Simulation summary

formula  space group  theory  result  experiment
Mo3Ir  Pm-3n, #223  r2SCAN  wavenumber of the lowest-lying optical phonon at the Brillouin zone centre (negative if imaginary) 87.82 cm^-1; average linear thermal expansion coefficient at room temperature 7.232 10⁻⁶/K; mean Gruneisen parameter ⟨γ⟩ (300 K) 2.477; heat capacity at constant pressure (300 K) 99.36 J/(mol K); S(298.15 K) 143.72 J/(mol K)  -
MgZrPdAg  F-43m, #216  PBEsol  wavenumber of the lowest-lying optical phonon at the Brillouin zone centre (negative if imaginary) 81.84 cm^-1; average linear thermal expansion coefficient at room temperature 12.27 10⁻⁶/K; mean Gruneisen parameter ⟨γ⟩ (300 K) 1.922; heat capacity at constant pressure (300 K) 99.20 J/(mol K); S(298.15 K) 157.20 J/(mol K)  -
molybdenum diphosphide (MoP2)  C2/m, #12  PBEsol  wavenumber of the lowest-lying optical phonon at the Brillouin zone centre (negative if imaginary) 185.6 cm^-1; average linear thermal expansion coefficient at room temperature 6.086 10⁻⁶/K; mean Gruneisen parameter ⟨γ⟩ (300 K) 1.424; heat capacity at constant pressure (300 K) 64.44 J/(mol K); S(298.15 K) 61.56 J/(mol K)  -
ordered Ga0.2Al0.8P  I-4m2, #119  r2SCAN  wavenumber of the lowest-lying optical phonon at the Brillouin zone centre (negative if imaginary) 90.49 cm^-1; average linear thermal expansion coefficient at room temperature 3.190 10⁻⁶/K; mean Gruneisen parameter ⟨γ⟩ (300 K) 0.513; heat capacity at constant pressure (300 K) 41.42 J/(mol K); S(298.15 K) 43.84 J/(mol K)  -
Ti3Sn  Pm-3n, #223  PBEsol  wavenumber of the lowest-lying optical phonon at the Brillouin zone centre (negative if imaginary) 92.47 cm^-1; average linear thermal expansion coefficient at room temperature 9.514 10⁻⁶/K; mean Gruneisen parameter ⟨γ⟩ (300 K) 1.511; heat capacity at constant pressure (300 K) 99.36 J/(mol K); S(298.15 K) 130.24 J/(mol K)  -
C15 TaV2  Fd-3m, #227  PET-OMAD-S (machine-learned potential)  wavenumber of the lowest-lying optical phonon at the Brillouin zone centre (negative if imaginary) 139.3 cm^-1; average linear thermal expansion coefficient at room temperature 9.833 10⁻⁶/K; mean Gruneisen parameter ⟨γ⟩ (300 K) 1.992; heat capacity at constant pressure (300 K) 70.95 J/(mol K); S(298.15 K) 93.60 J/(mol K)  -
HfSnO4  Cmmm, #65  PBEsol  wavenumber of the lowest-lying optical phonon at the Brillouin zone centre (negative if imaginary) 119.2 cm^-1; average linear thermal expansion coefficient at room temperature 2.744 10⁻⁶/K; mean Gruneisen parameter ⟨γ⟩ (300 K) 0.658; heat capacity at constant pressure (300 K) 114.60 J/(mol K); S(298.15 K) 116.88 J/(mol K)  -
LiPtAl2  Fm-3m  PBEsol  wavenumber of the lowest-lying optical phonon at the Brillouin zone centre (negative if imaginary) 196.5 cm^-1; average linear thermal expansion coefficient at room temperature 11.55 10⁻⁶/K; mean Gruneisen parameter ⟨γ⟩ (300 K) 1.781; heat capacity at constant pressure (300 K) 88.28 J/(mol K); S(298.15 K) 100.28 J/(mol K)  -
TaAl  P-6m2, #187  PET-OMAD-S (machine-learned potential)  wavenumber of the lowest-lying optical phonon at the Brillouin zone centre (negative if imaginary) 194.5 cm^-1; average linear thermal expansion coefficient at room temperature 0.775 10⁻⁶/K; α⊥c(300 K) -2.330 10⁻⁶/K; linear thermal expansion coefficient parallel to the c axis at room temperature 6.986 10⁻⁶/K; mean Gruneisen parameter ⟨γ⟩ (300 K) 0.166; heat capacity at constant pressure (300 K) 45.86 J/(mol K)  TaAl (phase not stated): linear thermal expansion coefficient 11.43 10⁻⁶/K
sinoite (disilicon dinitride oxide) (Si2N2O)  -  PET-OMAD-S (machine-learned potential)  wavenumber of the lowest-lying optical phonon at the Brillouin zone centre (negative if imaginary) 178.0 cm^-1; average linear thermal expansion coefficient at room temperature 1.425 10⁻⁶/K; mean Gruneisen parameter ⟨γ⟩ (300 K) 0.268; heat capacity at constant pressure (300 K) 70.30 J/(mol K); S(298.15 K) 55.05 J/(mol K)  linear thermal expansion coefficient 3.55 10⁻⁶/K (polycrystal, 100% dense, 293 to 1073 K, differential dilatometry), standard entropy 45.35 J/(mol K) (sinoite, 298.15 K)
zircon-type scandium vanadate (ScVO4)  -  r2SCAN  wavenumber of the lowest-lying optical phonon at the Brillouin zone centre (negative if imaginary) 103.4 cm^-1; average linear thermal expansion coefficient at room temperature 5.269 10⁻⁶/K; mean Gruneisen parameter ⟨γ⟩ (300 K) 1.006; heat capacity at constant pressure (300 K) 109.80 J/(mol K); S(298.15 K) 107.40 J/(mol K)  linear thermal expansion coefficient 3.9 10⁻⁶/K (zircon, along a, 293 to 1473 K, high-temperature XRD)
CdAlBiTe  R3m  PET-OMAD-S (machine-learned potential)  wavenumber of the lowest-lying optical phonon at the Brillouin zone centre (negative if imaginary) 31.04 cm^-1; average linear thermal expansion coefficient at room temperature 8.334 10⁻⁶/K; α⊥c(300 K) 9.404 10⁻⁶/K; linear thermal expansion coefficient parallel to the c axis at room temperature 6.193 10⁻⁶/K; mean Gruneisen parameter ⟨γ⟩ (300 K) 0.841; heat capacity at constant pressure (300 K) 95.80 J/(mol K)  -